Computed values

Formula	Space group	Case	Theory	Remark	Result	measured
Y-Pd-Ga compound YPd₂Ga	Pnma, orthorhombic	-	a learned potential, quasi-harmonic to first order, on a structure that the potential relaxed and DFT didn't	-	mean linear thermal expansion at 300 K by a learned potential 12.5 10⁻⁶/K; mean Grüneisen parameter at 300 K by a learned potential 2.01; thermal pressure coefficient at 300 K by a learned potential 4.47 MPa/K; thermal expansion along a at 300 K by a learned potential 15.8 10⁻⁶/K; thermal expansion along b at 300 K by a learned potential 3.5 10⁻⁶/K; thermal expansion along c at 300 K by a learned potential 18.4 10⁻⁶/K	-
TiMo₃S₆Se₂	Cm, monoclinic	atomically thin sheet, 1 layer	PET-MAD-S 1.6+D3(BJ) (machine-learned potential)	-	cleavage energy 0.4 J/m²	-
β-tungsten silicide	-	+2.25% biaxial strain in the (10-10) plane	PW91	-	calculated band gap 0.0 eV	WSi2 (hexagonal, P6222): band gap 0.4 eV (film, resistivity vs temperature)
La-Ni-Hg compound LaNiHg₂	Cmcm, orthorhombic	-	PBEsol with the coupling to phonons	-	Sommerfeld coefficient γ 5.43 mJ/(mol K²)	-
SnSSe	C2/m, monoclinic	atomically thin sheet, 2 layers	PBE+D3(BJ)	-	mean distance to the nearest neighbour 2.631 Å; height between the outermost atoms 9.231 Å; mean spacing of the layers 5.966 Å	-
B32 lithium aluminide	-	+1.5% uniaxial strain along [111]	r2SCAN	-	resistivity at 300 K 37 μΩ cm	unstrained LiAl (Fd-3m): resistivity 21 μΩ cm (295 K)
breithauptite (NiSb)	P63/mmc	at 15 GPa	PBEsol	doubtful	mean Fermi velocity 6.966 10⁵ m/s	-
LuN	Fm-3m	-	PBEsol	-	density 12.01 g/cm³; mean distance to the nearest neighbour 2.355 Å; lattice constant a 4.710 Å; mean distance from the Lu site to its 6 nearest neighbours 2.355 Å	density 11.52 g/cm³ (X-ray density), a = 4.76 Å
NaCl-type zirconium monoboride	-	on the lattice of ZrC	PBEsol	-	density of states within about 0.2 eV of the Fermi level 0.515 states/eV per atom; mean Fermi velocity 6.934 10⁵ m/s	-
NiAs-type SnCu	-	-	PBEsol	-	bulk modulus 92 GPa	-
beryllium cadmium oxide (Be₃CdO₄)	Pm, monoclinic	-	PBEsol	-	mean distance from the Cd site to its 4 nearest neighbours 2.179 Å	-
YScN2	P3m1	-	PBEsol	-	energy of formation -1.8 eV per atom	-
yttrium gold germanide (YAuGe)	P6₃mc, hexagonal	-	SevenNet-0 (machine-learned potential)	-	energy of formation -0.9 eV per atom	-
W-Mo-Pt compound WMo₂Pt	P4/mmm, tetragonal	-	PET-OMat-S (machine-learned potential)	-	bulk modulus 257 GPa	-
MnFeO(PO4)	C2/c	-	r²SCAN+U+rVV10	-	energy of formation -2.2 eV per atom	-
BaHg(SCN)₄	I-4, tetragonal	-	HSE06	-	calculated band gap 3.3 eV	-
Mg dopant in Al₃₀In₆N₃₆	-	-	HSE06 momentum matrix elements and transition energies	-	radiative electron capture coefficient 0.621 10⁻¹³ cm³/s	-
iron fluoride (Fe₂F₅)	C2, monoclinic	-	r²SCAN+U	-	density 3.78 g/cm³; energy above competing phases 86 meV/atom	-
Sc₂InCl₅F₂	C2/m, monoclinic	-	r²SCAN+rVV10	-	shear modulus 12 GPa; Young's modulus 30 GPa	-
indium sesquiselenide	Cm, monoclinic	-	r2SCAN	-	density 4.50 g/cm³; energy above competing phases 21 meV/atom; cohesive energy 3.15 eV/atom	In2Se3 (hexagonal): density 5.8 g/cm³ (298 K); In2Se3 (phase not stated): cohesive energy 3.05 eV per atom (heats of formation)
gadolinium gallium uranium oxide (GdGaUO₆)	P2₁, monoclinic	-	r2SCAN	-	density 7.63 g/cm³; energy above competing phases 91 meV/atom; cohesive energy 6.30 eV/atom	-
AlHfTaO6	Fdd2	-	PBE	-	energy of formation -3.1 eV per atom	-
rubidium azide	R-3m, rhombohedral	-	rVV10	doubtful: it includes the strain energy of another functional's geometry	energy of formation -0.1 eV per atom	RbN3 (I4/mcm): formation enthalpy -0.42 kJ/mol (298 K)
LiRhSiO₄	Imma, orthorhombic	-	r2SCAN	-	density 4.96 g/cm³; energy above competing phases 38 meV/atom; cohesive energy 5.40 eV/atom	-